Computed values

Formula; Space group; System; Functional; Remark; E_vac − E_VBM [eV]; lab value
calcite-type AlBO3; R-3c; (10-14) face, O termination above AlBO, from the bulk band edges; r2SCAN; -; 8.34; -
AgBi3O6; P2/m; (10-1) face, half a plane of Bi termination above 2 O, from the bulk band edges; r2SCAN; -; 5.49; -
spinel CdAl2O4; -; (311) face; r2SCAN; -; 5.92; -
BaSr2Sc2O6; I4/mmm; (101) face, 12.0 Å slab; r2SCAN+D3(BJ)-ATM; -; 4.56; -
LiLa4CuO8; Cmmm; (010) face, O termination above O and 2 La, from the bulk band edges; HSE06; -; 5.79; -
Sn5S6Se4; -; N substituting for S (site 2 of 3) in a sheet, 1 in 12; r2SCAN+rVV10; doubtful; 6.43; -
In4N3As; P3m1; (11-20) face, 5.5 Å slab; PBEsol; -; 4.99; -
Mg2SeS; R-3m; (10-11) face, half a plane of S termination above Mg, from the bulk band edges; HSE06; -; 6.33; -
Ba2TaO5; Pnma; (100) surface, ending in BaO2 over O, Ta and Ba, from the bulk band edges; r2SCAN; -; 5.67; -
SrCuBi; P6_3/mmc; (11-20) face, 9.2 Å slab; GAM; -; 3.49; -
BaTeO3; P21/m; (001) surface, ending in O over Te, from the bulk band edges; r2SCAN; -; 5.32; -
GaCrSnO6; P4_2nm; (110) face, O termination above 2 O, from the bulk band edges; r2SCAN; -; 6.79; -
AgNi(SO4)2; R-3; (10-14) face, O termination above O and O, from the bulk band edges; r2SCAN; -; 7.78; -
Ba2FeO3F; P4/nmm; (001) face, F termination above Ba, from the bulk band edges; r2SCAN+U; -; 3.81; -
B2PAs; I-42d; (110) surface, 9.8 Å film; TASK; -; 5.43; -
Cs3MnF7; P4/mbm; (100) face, Cs termination above F, from the bulk band edges; HSE06; -; 7.08; -
Cu2HgO4; I41/amd; (105) surface, ending in O over HgO (out of HgO3), 2 Cu (out of 3 Cu) and HgO3, from the bulk band edges; HSE06; -; 7.45; -
CoV2Se4; C2/m; (20-1) surface; r2SCAN; -; 5.37; -
HfGeO4; P-421m; (100) surface, 9.2 Å film; rSCAN; -; 7.76; -
Li3PO4; P-43n; (110) face; r2SCAN; -; 5.58; -
GeSiO4; P3_121; (0001) face, O termination above Ge, from the bulk band edges; HSE06; -; 11.32; -
BeZnS2; Pmc21; (010) surface, 6.3 Å film; HSE06; -; 6.71; -
SeS; Fddd; (010) surface, ending in S over 2 Se, from the bulk band edges; r2SCAN+rVV10; -; 5.37; -
SrTiO3; P2_1/m; (100) face, 10.8 Å slab; HSE06; -; 6.46; SrTiO3 (cubic perovskite, Pm-3m): surface ionisation energy = 7.5 eV ((001) face, photoelectron spectroscopy)
Tl5Se2I; I4/mcm; (001) face, half a plane of I termination above 2 Tl, from the bulk band edges; r2SCAN+rVV10; -; 4.59; -
Sr2Cu2ZnO2S2; I4/mmm; (103) face, ZnO termination above Sr, from the bulk band edges; HSE06; -; 4.33; -
AuGaSe2; Pna2_1; (010) face, 12.8 Å slab; LDA; -; 5.77; -
W(PO4)F; C2/c; (001) face, PF termination above O, from the bulk band edges; r2SCAN+U; -; 6.48; -
FeAl3; P4_2/mnm; (001) face, Al termination above FeAl, from the bulk band edges; r2SCAN; -; 3.75; -
Ba3P3N7; P2/c; (001) face, Ba termination above PN, from the bulk band edges; r2SCAN; -; 3.40; -
KYGeS4; P2_1; (001) face; r2SCAN; -; 4.43; -
MgHg2Te3; Cmc2_1; (110) face, Hg2Te2 termination above MgHgTe2, from the bulk band edges; r2SCAN+rVV10; -; 5.34; -